Simulation summary

ThCr2Si2-type LaIr2Si2 by r²SCAN => energy above hull (E_hull) 0.0 meV atom⁻¹, cohesive energy 6.63 eV/atom, total density of states (TDOS) at EF 0.31 per eV per atom, unrenormalised electronic heat capacity coefficient 3.60 mJ/(mol K²), crystallographic density Dx 10.9 g/cc, DFT+SOC formation energy -1.110 eV/atom [experiment: LaIr2Si2 (P4/nmm): Sommerfeld coefficient = 8.1 mJ/(mol K²) (from the heat capacity, on a polycrystal)]
Ta2Nb3Ru2 (C2/m) by r²SCAN => energy above hull (E_hull) 25 meV atom⁻¹, cohesive energy 7.11 eV/atom, total density of states (TDOS) at EF 0.51 per eV per atom, unrenormalised electronic heat capacity coefficient 8.40 mJ/(mol K²), crystallographic density Dx 12.02 g/cc, DFT+SOC formation energy -0.288 eV/atom
La3Ga2Sn2 (Immm) by r²SCAN => energy above hull (E_hull) 25 meV atom⁻¹, cohesive energy 4.28 eV/atom, total density of states (TDOS) at EF 0.48 per eV per atom, unrenormalised electronic heat capacity coefficient 7.91 mJ/(mol K²), crystallographic density Dx 6.57 g/cc, DFT+SOC formation energy -0.855 eV/atom
K3Ce3CrS8 (R-3m) by r²SCAN+rVV10 => energy above hull (E_hull) 68 meV atom⁻¹, cohesive energy 4.79 eV/atom, total density of states (TDOS) at EF 0.87 per eV per atom, unrenormalised electronic heat capacity coefficient 30.7 mJ/(mol K²), crystallographic density Dx 3.41 g/cc
Pd4CuIn (C2/m) by r²SCAN => energy above hull (E_hull) 54 meV atom⁻¹, cohesive energy 4.10 eV/atom, total density of states (TDOS) at EF 0.35 per eV per atom, unrenormalised electronic heat capacity coefficient 4.98 mJ/(mol K²), crystallographic density Dx 11.04 g/cc
Mg2AgAuAs2 (Pm) by r²SCAN => energy above hull (E_hull) 126 meV atom⁻¹, cohesive energy 2.92 eV/atom, total density of states (TDOS) at EF 0.05 per eV per atom, unrenormalised electronic heat capacity coefficient 0.72 mJ/(mol K²), crystallographic density Dx 6.93 g/cc, DFT+SOC formation energy -0.357 eV/atom
NaPd2PtSi2 (Imm2) by r²SCAN => energy above hull (E_hull) 0.0 meV atom⁻¹, cohesive energy 4.72 eV/atom, total density of states (TDOS) at EF 0.22 per eV per atom, unrenormalised electronic heat capacity coefficient 3.18 mJ/(mol K²), crystallographic density Dx 8.25 g/cc, DFT+SOC formation energy -0.656 eV/atom
Sc2MgH2 (I4/mmm) by r²SCAN => energy above hull (E_hull) 0.0 meV atom⁻¹, cohesive energy 3.36 eV/atom, total density of states (TDOS) at EF 0.33 per eV per atom, unrenormalised electronic heat capacity coefficient 3.95 mJ/(mol K²), crystallographic density Dx 2.64 g/cc
BaPd4BiP2 (P4/mmm) by r²SCAN => energy above hull (E_hull) 80 meV atom⁻¹, cohesive energy 4.06 eV/atom, total density of states (TDOS) at EF 0.56 per eV per atom, unrenormalised electronic heat capacity coefficient 10.48 mJ/(mol K²), crystallographic density Dx 8.08 g/cc, DFT+SOC formation energy -0.605 eV/atom
FePt2 (P6_3/mmc) by r²SCAN => energy above hull (E_hull) 67 meV atom⁻¹, cohesive energy 5.59 eV/atom, total density of states (TDOS) at EF 0.62 per eV per atom, unrenormalised electronic heat capacity coefficient 4.38 mJ/(mol K²), crystallographic density Dx 16.88 g/cc, DFT+SOC formation energy -0.223 eV/atom
Y6CuSe5 (C2/m) by r²SCAN => energy above hull (E_hull) 0.0 meV atom⁻¹, cohesive energy 5.20 eV/atom, total density of states (TDOS) at EF 0.31 per eV per atom, unrenormalised electronic heat capacity coefficient 8.6 mJ/(mol K²), crystallographic density Dx 5.70 g/cc
La6CoRh2 (P2_1/c) by r²SCAN => energy above hull (E_hull) 54 meV atom⁻¹, cohesive energy 4.74 eV/atom, total density of states (TDOS) at EF 1.01 per eV per atom, unrenormalised electronic heat capacity coefficient 21.51 mJ/(mol K²), crystallographic density Dx 6.81 g/cc
Ca2CuP (Amm2) by r²SCAN => energy above hull (E_hull) 114 meV atom⁻¹, cohesive energy 3.63 eV/atom, total density of states (TDOS) at EF 0.33 per eV per atom, unrenormalised electronic heat capacity coefficient 3.12 mJ/(mol K²), crystallographic density Dx 3.25 g/cc
Rb3MgPa3S8 (R-3m) by r²SCAN+rVV10 => energy above hull (E_hull) 68 meV atom⁻¹, cohesive energy 5.04 eV/atom, total density of states (TDOS) at EF 0.50 per eV per atom, unrenormalised electronic heat capacity coefficient 17.7 mJ/(mol K²), crystallographic density Dx 4.76 g/cc, DFT+SOC formation energy -1.736 eV/atom
Hf2FeNi9 (P4/mmm) by r²SCAN => energy above hull (E_hull) 40 meV atom⁻¹, cohesive energy 5.28 eV/atom, total density of states (TDOS) at EF 0.31 per eV per atom, unrenormalised electronic heat capacity coefficient 8.8 mJ/(mol K²), crystallographic density Dx 10.82 g/cc, DFT+SOC formation energy -0.341 eV/atom
Zn2Ga2Sn (I4/mmm) by r²SCAN => energy above hull (E_hull) 117 meV atom⁻¹, cohesive energy 2.26 eV/atom, total density of states (TDOS) at EF 0.36 per eV per atom, unrenormalised electronic heat capacity coefficient 4.20 mJ/(mol K²), crystallographic density Dx 6.89 g/cc, DFT+SOC formation energy 0.119 eV/atom
HfPt3Zn2 (P-3m1) by r²SCAN => energy above hull (E_hull) 75 meV atom⁻¹, cohesive energy 5.19 eV/atom, total density of states (TDOS) at EF 0.37 per eV per atom, unrenormalised electronic heat capacity coefficient 5.28 mJ/(mol K²), crystallographic density Dx 15.85 g/cc, DFT+SOC formation energy -0.767 eV/atom
MoMn2Co (Fm-3m) by r²SCAN => energy above hull (E_hull) 181 meV atom⁻¹, cohesive energy 4.19 eV/atom, total density of states (TDOS) at EF 0.42 per eV per atom, unrenormalised electronic heat capacity coefficient 3.96 mJ/(mol K²), crystallographic density Dx 8.62 g/cc
CaIrZnIn (C2/m) by r²SCAN => energy above hull (E_hull) 49 meV atom⁻¹, cohesive energy 3.73 eV/atom, total density of states (TDOS) at EF 0.51 per eV per atom, unrenormalised electronic heat capacity coefficient 4.84 mJ/(mol K²), crystallographic density Dx 8.19 g/cc, DFT+SOC formation energy -0.452 eV/atom
Ti3VAl2 (Cmmm) by r²SCAN => energy above hull (E_hull) 25 meV atom⁻¹, cohesive energy 4.63 eV/atom, total density of states (TDOS) at EF 0.69 per eV per atom, unrenormalised electronic heat capacity coefficient 9.78 mJ/(mol K²), crystallographic density Dx 4.34 g/cc
RbGaTe (Cmcm) by r²SCAN+rVV10 => energy above hull (E_hull) 99 meV atom⁻¹, cohesive energy 2.84 eV/atom, total density of states (TDOS) at EF 0.05 per eV per atom, unrenormalised electronic heat capacity coefficient 0.36 mJ/(mol K²), crystallographic density Dx 4.59 g/cc, DFT+SOC formation energy -0.717 eV/atom
Sc3Ni2PdGa3 (P-62m) by r²SCAN => energy above hull (E_hull) 18 meV atom⁻¹, cohesive energy 4.51 eV/atom, total density of states (TDOS) at EF 0.60 per eV per atom, unrenormalised electronic heat capacity coefficient 12.69 mJ/(mol K²), crystallographic density Dx 6.54 g/cc
RaLa2Mn2O7 (I4/mmm) by r²SCAN+U => energy above hull (E_hull) 8 meV atom⁻¹, total density of states (TDOS) at EF 0.08 per eV per atom, unrenormalised electronic heat capacity coefficient 2.3 mJ/(mol K²), crystallographic density Dx 7.34 g/cc, DFT+SOC formation energy -2.971 eV/atom
Ba2InTeO6 (Fm-3m) by r²SCAN => energy above hull (E_hull) 61 meV atom⁻¹, cohesive energy 4.76 eV/atom, total density of states (TDOS) at EF 0.10 per eV per atom, unrenormalised electronic heat capacity coefficient 2.4 mJ/(mol K²), crystallographic density Dx 6.85 g/cc, DFT+SOC formation energy -2.169 eV/atom